Computed values

* iron cobalt antimonide Fe7Co8Sb in Pm-3m, No. 221, double counting: fixed, bands: r2scan, kelvin: 600: r2SCAN+DMFT at 600 K with a fixed double counting proportion of states on the magnetic ions at the poorer edge of the DMFT band gap, defined as 0 if the gap is absent or set by a broad band 0.00 %, mean persistent Fe moment (DMFT) 2.48 μ_B
* C6H7BrO3 in P212121, No. 19, H vacancy (V_H), 4a site (0.18, 0.22, 0.18), in equilibrium with the host's decomposition products: r2SCAN+rVV10 with HSE06 band edges (remark: further charges may be stable) formation energy in the +1 charge state with the Fermi level at the valence band maximum 1.63 eV, formation energy in the 0 charge state with the Fermi level at the valence band maximum 1.93 eV, formation energy in the -1 charge state with the Fermi level at the valence band maximum 5.25 eV
* cesium potassium tin bromide CsK2Sn2Br7 in Imm2, No. 44: r2SCAN+rVV10 energy above the hull (EAH) 49 meV/atom, cohesive energy (E_coh) 3.06 eV/atom, ρ 3.76 g/cc, formation energy with SOC -1.391 eV/atom
* C14H10N4O4 in P-1: r2SCAN+D3(BJ) volume 10 Å³/atom [experimental value: volume 10.53 Å³/atom (298 K, diffraction)]
* nickel tin selenide Ni6SnSe2 in I4mm, No. 107: DFT (r2SCAN) average Bader charge of Ni 0.05 e, average Bader charge of Sn 0.57 e, average Bader charge of Se -0.43 e
* Pb4CdSTe4 in R3m, No. 160: DFT (r2SCAN) E_f -0.5 eV/atom
* hafnium aluminum germanide Hf2AlGe3 in Amm2, No. 38: DFT (r2SCAN) ρ 9.44 g/cc, signed distance to the hull of all other phases (positive above) -5 meV/atom, cohesive energy (E_coh) 5.17 eV/atom, DOS(E_F) 0.23 per eV per atom
* Cd(IO3)F in P212121, No. 19: DFT (r2SCAN) occupation n_4d per Cd atom 9.9, band center ε_4d − E_VBM of occupied Cd states -5.63 eV, occupation n_5p per I atom 2.2, band center ε_5p − E_VBM of occupied I states -4.71 eV, occupation n_2p per O atom 5.0, band center ε_2p − E_VBM of occupied O states -2.05 eV
* Sr6CdSn(BO3)6 in R-3, No. 148, holes: r2SCAN + spin-orbit coupling (remark: The holes are so heavy that they may hop rather than move in bands, which the calculation assumes) highest power factor normalised by the relaxation time at 300 K 7.7 ×10¹⁰ W/(m K² s), highest power factor normalised by the relaxation time at 600 K 7.3 ×10¹⁰ W/(m K² s), highest power factor normalised by the relaxation time at 900 K 6.4 ×10¹⁰ W/(m K² s)
* Ta6Si5 in Ibam: DFT (r2SCAN) reflectance at a wavelength of 450 nm 48 %, reflectance at a wavelength of 550 nm 48 %, reflectance at a wavelength of 633 nm 51 %, reflectance at a wavelength of 650 nm 52 %
* Ga2SeTe2 in R-3m, No. 166, with the lattice vectors of Sb2SeTe2: DFT-LDA density of states within about 0.2 eV of the Fermi energy 0.616 states/eV per atom
* vanadium iron germanide VFe4Ge in C2/m, No. 12: DFT (r2SCAN) distance between nearest iron atoms 2.47 Å, V–Fe nearest-neighbor distance 2.51 Å, Fe–Ge nearest-neighbor distance 2.55 Å
* calcium yttrium sulfide CaY4S7 in Cm, No. 8: DFT (r2SCAN) conduction-band density-of-states effective mass 0.76 m_e, effective DOS N_c (T = 300 K) 1.7e+19 cm⁻³, gap to the next-higher conduction band 0.42 eV, hole effective mass m_h* 0.80 m_e, density-of-states mass m_d* for holes 1.1 m_e, effective valence band density of states (300 K) 3e+19 cm⁻³
* Hf2PtS6 in C2/m: r2SCAN+D3(BJ) CBM effective mass 1.16 m_e
* intermetallic BaPt2Zn2 in I4/mmm, No. 139, shear strain of +1.12% between the [100] and [001] directions: PET-OMAD-S (machine-learned potential) (remark: without LO-TO splitting) maximum zone-center phonon frequency (no LO-TO splitting) 178 cm-1
* pyrite CoS2: r2SCAN+rVV10 local spin moment on Co 1.04 μ_B [experimental value: ordered moment 0.9 μB (pyrite type, for Co, neutron diffraction and NMR)]
* MgZnSiO4 in Imma, No. 74: hybrid DFT (HSE06) theoretical energy gap 5.2 eV
* lanthanum zinc rhodium oxide La2ZnRhO6 in R-3, No. 148: DFT (r2SCAN) D(E_F) 0.13 per eV per atom
* AgRuO4F in C2/m, No. 12: DFT (r2SCAN) CBM effective mass 3.50 m_e
* Hg5Te4Se in R3m, No. 160: r2SCAN+rVV10 solar absorptance α_s (opaque) 65 %, visible light transmittance of a 10 nm film 37 %, width of the photon-energy range with hyperbolic dispersion 0.00 eV, average imaginary part of the interband relative permittivity (800–2500 nm) 4.7
* barium nickel osmium oxide Ba3NiOs2O9 in P-3m1, No. 164: r2SCAN+U E_f -2.2 eV/atom
* 4H-SiC, Ru-on-C substitution (Ru_C), 2a site at (0, 0, 0.19): DD-RSH-CAM (2+/+) thermodynamic transition level above the valence band edge 0.86 eV, (2+/+) thermodynamic transition level below the conduction band edge 2.50 eV, (+/0) thermodynamic transition level above the valence band edge 1.02 eV, (+/0) thermodynamic transition level below the conduction band edge 2.33 eV, (0/−) thermodynamic transition level below the conduction band edge 0.33 eV
* Ba2GdAlSe5 in P-1: r2SCAN+rVV10 magnitude of the Al quadrupole coupling constant 4.53 MHz, maximum aluminum nuclear quadrupole resonance (NQR) frequency 1.21 MHz
* intermetallic TiTa2W5 in I4/mmm, No. 139: DFT (r2SCAN) Ta–W nearest-neighbor distance 2.77 Å, Ti–W nearest-neighbor distance 2.77 Å, distance between nearest tungsten atoms 2.77 Å
* intermetallic Ti5Mo4Zn in P4/mmm, No. 123: DFT (r2SCAN) interband ε_2 at 3 eV 19, interband ε_2 at 5 eV 12
* thallium cerium fluoride Tl2CeF6 in Immm, No. 71: DFT (r2SCAN) energy above the hull (EAH) 0.0 meV/atom, cohesive energy (E_coh) 4.60 eV/atom, ρ 6.59 g/cc, formation energy with SOC -3.063 eV/atom
* Zr2O in P312, (11-22) surface: DFT (r2SCAN) surface energy σ 1.7 J/m²
* HfO2-Al2O3-La2O3-SiO2 glass (molar ratio 60.9:29.1:3.3:6.6): r2SCAN+rVV10 (remark: a learned potential made the glass) Cahill–Pohl κ_min at 300 K 1.1 W m-1 K-1, glass-limit thermal conductivity from Cahill's formula for T ≫ Θ_D 1.2 W m-1 K-1, longitudinal wave velocity 5.40 km s⁻¹, transverse sound velocity v_t 2.92 km s⁻¹
* Pt2S2SeTe in P3m1, No. 156: rVV10 single-crystal elastic constant C33 35.32 GPa, single-crystal elastic constant C44 22.93 GPa, ν (Hill average) 0.265
* osmium arsenide OsAs4 in C2221, No. 20: DFT (r2SCAN) phonon thermal conductivity κ_ph in the direction where it is highest, from the Boltzmann equation with r2SCAN at 300 K 14.44 W m-1 K-1
* indium gallium nitride InGa3N4 in Cm, No. 8: hybrid DFT (HSE06) volume 12 Å³/atom
* In2O3-SiO2 glass (molar ratio 83.5:16.5): DFT (r2SCAN) (remark: a learned potential made the glass) ε(0) 15.719